{"formula": "orthorhombic Hf4InZn3", "sg": "Pmmm, no. 47", "xc": "DFT (r2SCAN)", "average volume per atom [Å^3/atom]": 18.7}
{"formula": "tetragonal F22O4Te5", "sg": "I4_1/a, no. 88", "xc": "r2SCAN+rVV10", "average volume per atom [Å^3/atom]": 14.0, "lab value": "volume 15.81 Å³/atom (diffraction)"}
{"formula": "Ca2MgPd2Ga5", "sg": "P4/mbm", "xc": "DFT (r2SCAN)", "average volume per atom [Å^3/atom]": 18.9}
{"formula": "tetragonal Al7AuBa2", "sg": "P-4m2, no. 115", "xc": "DFT (r2SCAN)", "average volume per atom [Å^3/atom]": 23.3}
{"formula": "Fe3Rh4Ir", "sg": "Pmma", "xc": "DFT (r2SCAN)", "average volume per atom [Å^3/atom]": 13.4}
{"formula": "hexagonal Bi2FeY6", "sg": "P-62m, no. 189", "xc": "DFT (PBEsol)", "average volume per atom [Å^3/atom]": 26.8}
{"formula": "tetragonal Al4HgMnSe8", "sg": "P-4, no. 81", "xc": "r2SCAN+rVV10", "average volume per atom [Å^3/atom]": 25.1}
{"formula": "tetragonal Cu2HgS4Sn", "sg": "I-42m, no. 121", "case": "+1% uniaxial strain along [110]", "xc": "DFT (PBEsol)", "average volume per atom [Å^3/atom]": 20.9}
{"formula": "tetragonal SnZr3", "sg": "I4/mmm, no. 139", "xc": "DFT (r2SCAN)", "average volume per atom [Å^3/atom]": 22.6, "lab value": "SnZr3 (Pm-3n): volume 22.31 Å³/atom (diffraction)"}
{"formula": "tetragonal BiInO6Ta", "sg": "P4_2nm, no. 102", "xc": "DFT (r2SCAN)", "average volume per atom [Å^3/atom]": 13.2}
{"formula": "tetragonal CsKNa2Te2", "sg": "P4mm, no. 99", "xc": "r2SCAN+rVV10", "average volume per atom [Å^3/atom]": 37.3}
{"formula": "tetragonal Ca2HfS4", "sg": "I4/mmm, no. 139", "xc": "DFT (LDA)", "average volume per atom [Å^3/atom]": 23.1}
{"formula": "monoclinic Ga2S3Y6", "sg": "C2/m, no. 12", "xc": "DFT (r2SCAN)", "average volume per atom [Å^3/atom]": 24.6}
{"formula": "cubic Al2CuO4", "sg": "Fd-3m, no. 227", "xc": "r2SCANh", "average volume per atom [Å^3/atom]": 9.3, "lab value": "volume 9.33 Å³/atom (diffraction)"}
{"formula": "MgZn2O3", "sg": "P3m1", "xc": "DFT (PBEsol)", "average volume per atom [Å^3/atom]": 11.9}
{"formula": "CuAlxGa1−xSe2 (x = 0.125)", "sg": "I-42d, no. 122", "case": "random-alloy phase", "xc": "DFT (r2SCAN)", "average volume per atom [Å^3/atom]": 21.8}